Computed values

Task: estimate the PBEsol+D3 result for delafossite copper indium oxide [R$\bar{3}$m] (under +1.12% shear between [0001] and [11$\bar{2}$0]) (remark: doubtful: the gap is so narrow that the bands may be inverted).
Answer: hole conductivity effective mass (directional harmonic mean) 3.285 m0

Task: estimate the r²SCAN+rVV10 result for melt-quenched amorphous Sb$_{57}$Te$_{28}$Se$_{15}$ (remark: a learned potential made the glass; this method failed its lab check; its conductivities tend to be low).
Answer: thermal conductivity at 100 K from Allen-Feldman theory 0.153 W/(m K), thermal conductivity at 150 K from Allen-Feldman theory 0.159 W/(m K), thermal conductivity at 200 K from Allen-Feldman theory 0.162 W/(m K), thermal conductivity at 250 K from Allen-Feldman theory 0.163 W/(m K), thermal conductivity at 400 K from Allen-Feldman theory 0.164 W/(m K) and thermal conductivity at 500 K from Allen-Feldman theory 0.165 W/(m K)

Task: estimate the r²SCAN+U result for Cu1 Ga1 O4 Rh1 [Imma].
Answer: cell volume per atom 10.7 Å^3/atom

Task: estimate the r2SCAN result for K2Na2CeO4 [C2/m] (at 600 K).
Answer: lattice thermal conductivity along the a axis within a single 100 nm grain 1.3 W/(m K), lattice thermal conductivity κ$_{L}$ of an individual 100 nm crystallite along the b axis 2.4 W/(m K) and intragranular κ$_{lat}$ along the c axis (grain size 100 nm) 1.4 W/(m K)

Q: What does r2SCAN give for Y2ZrIn [P4/mmm]?
A: The mean net atomic charge of Y from Bader analysis is 1.23 e, the mean net atomic charge of Zr from Bader analysis is -1.02 e and the mean net atomic charge of In from Bader analysis is -1.44 e.

Q: What does r²SCAN+rVV10 give for Br4 Na1 Pa1 [C2/m]?
A: The cell volume per atom is 31.7 Å^3/atom.

Q: What does r2SCAN give for Au2 Sb1 Tb5 [I4/mcm]?
A: The resistivity–mean free path product along the worst axis is 28.1 ×10⁻¹⁶ Ω m².

Task: estimate the r2SCAN result for an Au2 Ga1 Y1(10$\bar{1}$2) slab [P6$_{3}$/mmc] (terminated by 2 Au over YAu).
Answer: workfunction 4.27 eV

Task: estimate the r2SCAN result for H2 K1 P1 S4 [I222].
Answer: hole eff. mass (a direction) 0.63 m0, hole effective mass along [010] 2.0 m0 and effective hole mass along the crystallographic c axis 3.8 m0

Task: estimate the r²SCAN+rVV10 with HSE06 band edges result for the CdCN$_{2}$(01$\bar{1}$2) [R$\bar{3}$m]/Ba$_{4}$As$_{2}$O(001) [I4/mmm] heterojunction.
Answer: VBO (CdCN$_{2}$ relative to Ba$_{4}$As$_{2}$O) -1.00 eV and CBO (CdCN$_{2}$ relative to Ba$_{4}$As$_{2}$O) 1.46 eV

Task: estimate the r²SCAN+rVV10 result for the V$_{2}$C(110) (ζ-Fe2N type)–TiN(001) interface.
Answer: work of separation 3.28 J m-2, work of adhesion (limited to the metal's work of cohesion) 3.28 J m-2, wetting angle 33 deg and interfacial distance 1.79 Å

Task: estimate the r2SCAN result for Ba2 Cu1 Zn7 [P$\bar{4}$m2].
Answer: real permittivity ε′ at 633 nm -11 and imaginary part of the dielectric function at 633 nm 16

Q: What does r2SCAN give for the (111) surface of Ca5AgO6 [C2/m] (ending in Ca2O2 over CaAgO2)?
A: The O surface-atom displacement along the outward normal, referenced to the slab center is -0.03 Å and the Ca surface-atom displacement along the outward normal, referenced to the slab center is 0.02 Å.

Q: What does r2SCAN give for baghdadite (Ca$_{3}$ZrSi$_{2}$O$_{9}$)?
A: The formation energy relative to the convex hull is 0.0 meV atom⁻¹, the cohesive energy per atom is 6.52 eV/atom and the crystallographic density D$_{x}$ is 3.49 g/cm³.
In the lab, Ca3ZrSi2O9 (P21/c) shows a density of 3.48 g/cm³ (baghdadite, single crystal, natural, about 11% Ti on Zr site, X-ray density).

Task: estimate the HSE06 result for NaOCN [R3m].
Answer: calculated smallest direct gap 6.17 eV

Q: What does PBEsol give for lead(II) oxide [P2$_{1}$2$_{1}$2$_{1}$]?
A: The cell volume per atom is 18.7 Å^3/atom.
Measurements on PbO (P4/nmm) find a volume of 19.88 Å³/atom (300 K, diffraction).

Q: What does r²SCAN+SOC give for PaOBr3 [C2/m]?
A: The ratio of electrical conductivity to relaxation time at 900 K without doping is 0.00012 ×10¹⁸ per Ω m s.

Q: What does r2SCAN give for Co1 Fe1 Mg1 Sc3 [R3m]?
A: The crystallographic density D$_{x}$ is 4.03 g/cm³, the formation energy ΔE$_{cp}$ relative to the most competing phases is 219 meV atom⁻¹, the cohesive energy per atom is 3.84 eV/atom and the electronic density of states at the Fermi level N(E$_{F}$) is 0.63 per eV per atom.

Task: estimate the r2SCAN result for Ca2 Mg1 Si2 [P4/mbm].
Answer: CIE 1976 lightness 66, CIELAB a* 3, yellowness (b*) -11 and C* value in CIELAB color space 11

Q: What does PBEsol give for Pd1 V2 [Fd$\bar{3}$m] (remark: without LO-TO splitting)?
A: The top zone-centre optical mode is 369 cm^-1.

Q: What does HSE06+SOC give for the interface of In$_{0.5}$Al$_{0.5}$As$_{0.25}$P$_{0.75}$ with InAlP (In content 37.5%), pseudomorphic on GaAs(001)?
A: The VBO (In$_{0.5}$Al$_{0.5}$As$_{0.25}$P$_{0.75}$ relative to In$_{0.375}$Al$_{0.625}$P) is 0.224 eV, the calculated energy gap of In$_{0.5}$Al$_{0.5}$As$_{0.25}$P$_{0.75}$ is 2.109 eV and the calculated energy gap of In$_{0.375}$Al$_{0.625}$P is 2.141 eV.

Q: What does r2SCAN give for a Cu1 O1 Sb1 Se2 Sr1(001) slab [P2$_{1}$/m] (terminated by Cu over Se, from the bulk band edges)?
A: The surface ionization potential is 5.04 eV.

Task: estimate the r²SCAN+rVV10 shifted to the HSE06 gap result for Br6 Ga1 Rb2 Tl3 [C2/m].
Answer: direct absorption onset at α = 1 μm⁻¹ 3.29 eV, calculated absorption edge offset above E$_{g}$ 0.04 eV, direct absorption onset at α = 10 μm⁻¹ 4.00 eV, direct contribution to the absorption coefficient at 589 nm 0.00 per μm and maximum theoretical PV efficiency for a 0.5-micrometer-thick absorber (direct absorption only) 2.2 %

Task: estimate the PET-MAD-S 1.6 (machine-learned potential) result for Cs1 O1 Rb1 [F$\bar{4}$3m].
Answer: frequency of the lowest Γ-point optical mode (negative values denote imaginary frequencies) 99.30 cm^-1